First-principles data

- ordered ZnTe0.125Se0.875 (F-43m), missing Se atom (VSe), at (x, y, z) = (0.5, 0.25, 0.25), Wyckoff 24g: r2SCAN with HSE06 band edges (remark: further charges may be stable) (2+/0) transition level above the valence band 1.09 eV, (2+/0) transition level below the conduction band 1.04 eV
- SrIr2Zn3 (P6/mmm): DFT (r2SCAN) Sr 4d projected DOS at the Fermi level (states/eV per Sr atom) 0.27, Ir 5d projected DOS at the Fermi level (states/eV per Ir atom) 0.59, Zn 3d projected DOS at the Fermi level (states/eV per Zn atom) 0.012
- InAsSe3 (Cmc21): r2SCAN+rVV10 mean Bader basin volume V_Bader of In 16.8 Å3, mean Bader basin volume V_Bader of As 17.9 Å3, mean Bader basin volume V_Bader of Se 29.6 Å3
- CaAcAgTe3 (P21/m), H interstitial (H_{i}): r2SCAN+rVV10 with HSE06 band edges (remark: further charges may be stable) (+/−) transition level above the valence band 0.92 eV, (+/−) transition level below the conduction band 0.56 eV
- MgZrPt (Pnma): DFT (r2SCAN) magnesium electric field gradient (Vzz) -0.31 ×10²¹ V/m², Mg-site field-gradient asymmetry parameter 0.69, magnitude of CQ(Mg) 1.49 MHz, highest NQR transition frequency for Mg 0.415 MHz, zirconium electric field gradient (Vzz) 2.26 ×10²¹ V/m², Zr-site field-gradient asymmetry parameter 0.29
- Sr2AgGa3Ge4 (P-4m2): DFT (r2SCAN) strontium electric field gradient (Vzz) -1.03 ×10²¹ V/m², Sr-site field-gradient asymmetry parameter 0.13, magnitude of CQ(Sr) 7.58 MHz, highest NQR transition frequency for Sr 1.26 MHz, silver electric field gradient (Vzz) -2.88 ×10²¹ V/m², Ag-site field-gradient asymmetry parameter 0.00
- SrPtSO6 (P312): DFT (r2SCAN) calculated minimum vertical band gap 2.693 eV
- Cu5In (P4/mmm): DFT (r2SCAN) indium electric field gradient (Vzz) -3.33 ×10²¹ V/m², In-site field-gradient asymmetry parameter 0.00, magnitude of CQ(In) 62.2 MHz, highest NQR transition frequency for In 10.4 MHz
- La3SbN2 (Pmmn), at 600 K: DFT (r2SCAN) intragrain lattice thermal conductivity along a for a grain size of 100 nm 1.7 W/mK, κL along b in a single 100 nm grain 1.4 W/mK, intragranular κ_lat along the c axis (grain size 100 nm) 1.4 W/mK
- BaZr(AsO4)2 (P-3): DFT (r2SCAN) magnitude of CQ(Zr) 22.5 MHz, highest NQR transition frequency for Zr 6.75 MHz, arsenic electric field gradient (Vzz) -7.60 ×10²¹ V/m², As-site field-gradient asymmetry parameter 0.00, magnitude of CQ(As) 57.2 MHz, highest NQR transition frequency for As 28.6 MHz
- γ-CuTi-type TiAg: revPBE+D3 formation energy from the elements -0.07 eV/atom; vs experiment: formation enthalpy = -3.199 kJ/mol (powder, direct synthesis calorimetry)
- Ti4SiN3 (P63/mmc), absolute temperature 300 K: DFT (r2SCAN) (remark: metallic, and in good metals electrons carry most of the heat; the lattice part leaves out scattering by electrons, so may be too high) electronic thermal conductivity from the Wiedemann–Franz law at 300 K 20 W/mK, κph 15 W/mK, lattice thermal conductivity κ_pure of isotopically pure material 15 W/mK, polycrystalline lattice thermal conductivity (100 nm grain size) 9.5 W/mK, lattice heat diffusivity 5.0 mm²/s, constant-volume volumetric heat capacity ρc_v 2.90 MJ/(m³ K), heat-capacity-weighted anharmonic phonon linewidth as a percentage of frequency 1.2